Crystal, Symmetry, System, Theory, Remark, Result, experimental value
triclinic Sr4SnN4, "P-1, #2", -, r2SCAN+rVV10, -, magnetic moment 0.00 μB/atom, -
Ba4MgU3O12, C2/m, -, r2SCAN+U, -, total spin moment (SOC included) 3.77 μB per formula unit, -
monoclinic AgMg23Cd7GaO32, "Cm, #8", (010) slab, r2SCAN, -, γ_surf 1.35 J m-2, -
hexagonal Zr5Pb3Te, "P6_3/mcm, #193", "neutral vacant Pb site, periodic cell with 36 atoms", HSE03, -, density of states within about 0.4 eV of the Fermi energy 0.516 states/eV per atom, -
orthorhombic PdAu3Bi4, "Pmm2, #25", -, r2SCAN, -, Pd 4d projected DOS at the Fermi level (states/eV per Pd atom) 0.26; Au 5d projected DOS at the Fermi level (states/eV per Au atom) 0.11; Bi 6s projected DOS at the Fermi level (states/eV per Bi atom) 0.035; Bi 6p projected DOS at the Fermi level (states/eV per Bi atom) 0.63, -
rhombohedral Ga2Ti5N3, "R-3m, #166", -, r2SCAN, -, plasma frequency ωp 2.9 eV; root-mean-square Fermi velocity 0.27 ×10⁶ m/s; electron–phonon coupling-weighted log-average phonon energy ħω_log 34 meV; ħω̄_2 43 meV; λ⟨(ħω)²⟩ 1000 meV²; phonon energy at 50% of the integrated e-ph coupling strength λ 32 meV, -
orthorhombic Cs2Ag2TiTe4, "C222, #21", -, HSE06, -, conduction-band effective mass 0.74 m_e, -
Rb2TlInBr4, P2/m, -, r2SCAN+rVV10 shifted to the HSE06 gap, -, long-wavelength refractive index 1.89; electronic part of the relative permittivity (εel) 3.59; refractive index n (λ = 589 nm) 1.96; Δn(λ → ∞) 0.008; birefringence (λ = 589 nm) 0.007; constringence 18, -
La2AmO5, C2/c, -, r2SCAN shifted to the HSE06 gap, -, long-wavelength refractive index 2.05; electronic part of the relative permittivity (εel) 4.18; refractive index n (λ = 589 nm) 2.10; Δn(λ → ∞) 0.071; birefringence (λ = 589 nm) 0.076; lowest photon energy with direct absorption coefficient α_dir ≥ 1 μm⁻¹ 2.93 eV, -
monoclinic lanthanum phosphate, -, -, vdW-DF3-opt2, -, V/N 12.8 Å3/atom, volume 12.74 Å³/atom (diffraction)
half-Heusler ErNiBi, F-43m, -, r2SCAN, -, density of states within about 0.2 eV of the Fermi energy 2.241 states/eV per atom; average Fermi velocity 0.225 10⁵ m/s; electron spin polarization in an energy window around EF -98.29 %; largest local magnetic moment (spin contribution) 2.919 Bohr magnetons, -
Cc Cu2SiS3(010) covered by Pm-3m TbHg(110), -, -, r2SCAN+rVV10, this method failed a lab check: work of separation, ideal work of separation 1.88 J m-2, -
cubic ordered Mg0.5Zn0.5Au, "Fm-3m, #225", -, r2SCAN, -, number of 5d electrons per gold atom in filled states 9.8; Au 5d-band center vs. EF (occupied states) -5.09 eV; number of 3d electrons per zinc atom in filled states 10; Zn 3d-band center vs. EF (occupied states) -7.79 eV, -
melt-quenched amorphous La0.62Hf0.38O1.69, -, -, r2SCAN+rVV10, a learned potential made the glass, Cahill-Watson-Pohl minimum thermal conductivity at T = 300 K 0.74 W/mK; high-temperature amorphous limit of thermal conductivity (Cahill–Pohl) 0.80 W/mK; longitudinal elastic wave speed 4.43 km/s; shear wave velocity 2.22 km/s, -
triclinic CuC10N2H8I2Cl2, "P-1, #2", -, r2SCAN+rVV10 shifted to the HSE06 gap, -, lowest photon energy with direct absorption coefficient α_dir ≥ 1 μm⁻¹ 3.08 eV; calculated offset of the absorption onset above the band gap 0.00 eV; lowest photon energy with direct absorption coefficient α_dir ≥ 10 μm⁻¹ 4.85 eV; direct-transition absorption coefficient α(589 nm) 0.00 per μm; ideal PCE at 0.5 μm absorber thickness (direct transitions only) 1.5 %, -
Bi in contact with In2AsP(001), -, -, r2SCAN with HSE06 band edges, this method failed a lab check: a barrier's change between two contacts on one III–V crystal; this method failed a lab check: a barrier's change between two nitrides or other such compounds on Si or Ge, Schottky barrier to the valence band 0.62 eV, -